DFT results

At the MACE-MPA-0+D3(BJ) (machine-learned potential) level, a 2D sheet of Mo3SSe3Te2 [Cm] (layer count 2) shows a cleavage energy of 0.50 J/m2.
According to PBEsol, quasi-harmonic to first order, K2NiF4-type CaNdAlO4 [I4mm] has a mean linear thermal expansion at 300 K by PBEsol of 11.7 10⁻⁶/K, a mean linear thermal expansion from 300 to 1000 K by PBEsol of 13.2 10⁻⁶/K and a mean Grüneisen parameter at 300 K by PBEsol of 2.10.
In the lab, AlP (F-43m) shows a thermal conductivity of 92 W/(m K) (cubic). According to PET-OMat-S (machine-learned potential), zinc-blende AlP [F-43m] has a mean lattice thermal conductivity at 300 K of 92.09 W/(m K) and a mean lattice thermal conductivity at 300 K with a single isotope of each element of 92.09 W/(m K).
At the PBEsol level, Rh6Ir3Au [P4/mmm] shows a formation energy of 0.01 eV/atom.
At the r2SCAN level, NbMn2B4 [Immm] shows a density of 6.58 g/cm³, an energy above competing phases of -14 meV/atom, a cohesive energy of 5.98 eV/atom and a states at Fermi level of 0.25 per eV per atom.
At the revPBE level, CaCd2P2 [P-3m1] shows a mean electron effective mass of 0.13 m_e.
At the r2SCAN+rVV10 level, ThCBr [C2/m] shows a formation energy of -1.25 eV/atom.
At the r2SCAN level, AcMn2GeN [Cmcm] shows a formation energy of -0.83 eV/atom.
In the lab, Sn4As3 (R-3m) shows a band gap of 0 eV (laitakarite type, a metal, no gap). At the LDA level, Sn4As3 [R-3m] shows a theoretical band gap of 0.00 eV.
According to HSE06, Cs2HfTe3 [Cmcm] has a theoretical band gap of 1.68 eV.
According to PET-OMAD-S (machine-learned potential), Heusler NbRu2Al (at 12 GPa) has a longitudinal speed of sound in a polycrystal of 6.966 km/s, a transverse speed of sound in a polycrystal of 3.831 km/s and an elastic Debye temperature of 531.5 K.
At the PBEsol, quasi-harmonic to first order level, Ca2Pt3Si5 [Ibam] shows a mean linear thermal expansion from 300 to 1000 K by PBEsol of 10.9 10⁻⁶/K, a mean linear thermal expansion at 300 K by PBEsol of 10.1 10⁻⁶/K, a mean Grüneisen parameter at 300 K by PBEsol of 1.76 and a thermal pressure coefficient at 300 K by PBEsol of 3.91 MPa/K.
In the lab, MoP (P-6m2) shows a volume of 14.35 Å³/atom (diffraction). According to PBEsol, hexagonal molybdenum monophosphide has a volume of 14.1 Å³/atom.
According to PBE0@PBE, MgCdS2 [P-4m2] has a theoretical smallest direct gap of 3.858 eV.
According to HSE06, ordered ZrBr1.5Cl1.5 [Pmmn] has a theoretical band gap of 1.03 eV.
According to r2SCAN, Li2ZrN2 [P-3m1] (-1.6% biaxial strain in the (0001) plane) has a hole mass (harmonic mean over directions) of 0.529 m_e, an energy relative to the unstrained cell of 7.786 meV/atom and a mean in-plane stress, positive in tension of -7.335 GPa.